The first ionization energy of Eu is 5.67 eV.

Y's first ionization energy is 6.22 eV.

The element C has a first ionization energy of 11.26 eV.

The first ionization energy of Cl is 12.97 eV.

In the gas phase, Mn has a first ionization energy of 7.43 eV as a free atom.

The first ionization energy of Np is 6.27 eV.